Simulation summary

Task: estimate the GGA-PBE result for PtAlSi [F4̄3m, no. 216].
Answer: volume 16.6 Å³ per atom

Task: estimate the GGA-PBEsol result for fluorite-type LuH₂ [Fm3̄m, no. 225].
Answer: electron-phonon coupling constant λ 0.271 and electrons' mean free path at 300 K 11.76 nm

Task: estimate the r2SCAN+rVV10 result for InHf₂SbTe₂ [P4̄m2, no. 115].
Answer: density 9.89 g/cm³, cohesive energy 4.62 eV/atom and states at Fermi level 0.139 per eV per atom

Q: What does GFN1-xTB (tight binding) give for beta-SiC (-1% axial strain in the [110] direction)?
A: The mean electron mass is 0.43 electron masses.
Experiment gives unstrained SiC (3C, F-43m) an electron mass of 0.32 m_e (conductivity).

Task: estimate the r²SCAN result for Mg(SCN)₂ [C2/m, no. 12].
Answer: electronic permittivity by r2SCAN 3.06

Task: estimate the GGA-PBEsol result for CoRuAl₂ [P4/mmm, no. 123] (remark: doubtful).
Answer: density of states within about 0.4 eV of the Fermi level 0.560 states/eV per atom

Q: What does PBEsol+DMFT at 600 K, paramagnetic give for ZnNiFe₄O₈ [R3m, no. 160] (double counting: following, kelvin: 600)?
A: The paramagnet's gap by DMFT is 4.4 eV, the paramagnet's largest lasting local moment along one axis by DMFT is 4.7 μB and the largest instantaneous local moment along one axis by DMFT is 4.75 μB.
As measured, Ni0.5Zn0.5Fe2O4 (alloy, Fd-3m) has an optical gap of 1.98 eV (ceramic, direct, sintered at 900 C).

Task: estimate the r²SCAN result for Ba₂LaInO₅ [P4̄2m, no. 111].
Answer: energy of formation -2.69 eV per atom

Q: What does GGA-PBE give for RbPb2Br5 [I4/mcm]?
A: The computed least direct gap is 3.17 eV.
When it is measured, the optical gap is 3.42 eV (polarized optical absorption edge).

Task: estimate the r2SCAN+D3(BJ) result for a 2D sheet of AsPTe₃ [C2/m, no. 12] (3 ML) (remark: doubtful).
Answer: cleavage energy 0.48 J/m²

Q: What does r²SCAN give for K₂CN₂ [C2/m, no. 12]?
A: The density is 2.19 g/cm³ and the cohesive energy is 4.38 eV/atom.

Task: estimate the r2SCAN+rVV10 result for K₄Hf₃Se₁₄ [C2/c, no. 15].
Answer: energy of formation -1.15 eV per atom

Q: What does GGA-PBE give for the (001) surface of TiW [P21/m] (15.4 Å film)?
A: The work function is 2.73 eV.

Q: What does HSE06 give for NIO₅ [Cm, no. 8]?
A: The computed least direct gap is 3.80 eV.

Task: estimate the r2SCAN linear response, mean field result for Li₂ReO₃ [P4/mmm, no. 123].
Answer: mean-field Néel temperature by linear response 1550 K

Q: What does r2SCAN with spin-orbit coupling give for rhombohedral CsPbF₃?
A: The spin splitting at the valence edge in r2SCAN is 31 meV, the Rashba coefficient of the valence edge in r2SCAN is 0.41 eV Å, the share of the valence edge's spins on one axis in r2SCAN is 50 %, the overall share of the valence edge's spins on one axis in r2SCAN is 50 % and the spin splitting at the conduction edge in r2SCAN is 324 meV.

Task: estimate the LDA result for Zr₄RuPt [I422, no. 97].
Answer: net moment 0.00 μB per atom

Q: What does GGA-PBEsol give for LaAgAs₂ [P4/nmm, no. 129]?
A: The density is 7.58 g/cm³ and the states at Fermi level is 0.23 per eV per atom.

Task: estimate the PET-OMAD-S (machine-learned potential) result for HfZrC [R3m, no. 160].
Answer: lowest optical phonon at the zone centre (negative if imaginary) 153.2 cm⁻¹

Task: estimate the the Wannier-Mott model (on r2SCAN's masses and permittivity) result for Cu₂CdGa₂Te₅ [C2, no. 5].
Answer: radius of the exciton by the Wannier-Mott model 117.4 Å and binding energy of the exciton by the Wannier-Mott model 0.005 eV

Q: What does GGA-PBEsol give for TlCo₂Te₂ [I4/mmm, no. 139]?
A: The density is 8.84 g/cm³ and the states at Fermi level is 0.87 per eV per atom.

Q: What does GGA-PBEsol give for La4Bi3Sb [Pm-3m]?
A: The energy of formation is -1.11 eV per atom.

Q: What does r2SCAN, for the best-conducting or the mean polarisation give for In2NbMoS4 [P-6m2] (wavelength: 633, thickness: 10)?
A: The energy of the lowest plasmon for the best-conducting or the mean polarisation is 1.85 eV.

Task: estimate the GGA-PBE result for NaCrV₂O₆ [C2/c, no. 15].
Answer: net moment 0.10 μB per atom

Task: estimate the r2SCAN, of the electrons alone result for RbAuTe [Pmma].
Answer: refractive index 2.402

Q: What does r2SCAN+U give for Yb2NiH [Cmcm]?
A: The energy of the trivalent state above the divalent one is 0.18 eV per ion and the shrinkage in volume from the divalent to the trivalent state is 11.0 %.

Q: What does PET-OMat-S (machine-learned potential) give for NiAs-type NiS?
A: The bulk modulus is 129 GPa.
As measured, it has a bulk modulus of 156 GPa (NiAs type, isothermal, powder XRD).

Task: estimate the r²SCAN result for Tl₃ScF₆ [Fm3̄m, no. 225].
Answer: electronic permittivity by r2SCAN 3.10

Q: What does r2SCAN+U give for MnZrF₆ [Imma, no. 74]?
A: The density is 2.46 g/cm³.
Experimentally, MnZrF6 (phase not stated) has a density of 3.2 g/cm³ (directly measured density).

Q: What does r2SCAN+rVV10 give for LuWN₃ [C2/c, no. 15]?
A: The energy of formation is -1.21 eV per atom.

Q: What does GGA-PBE give for the Pa₃As (111) surface [Pm3̄m, no. 221]?
A: The surface energy is 1.34 J/m².

Task: estimate the PET-MAD-S 1.6 (machine-learned potential) result for hexagonal close-packed Lu.
Answer: bulk modulus 42 GPa
In the lab, it shows a bulk modulus of 47.6 GPa (CRC handbook value).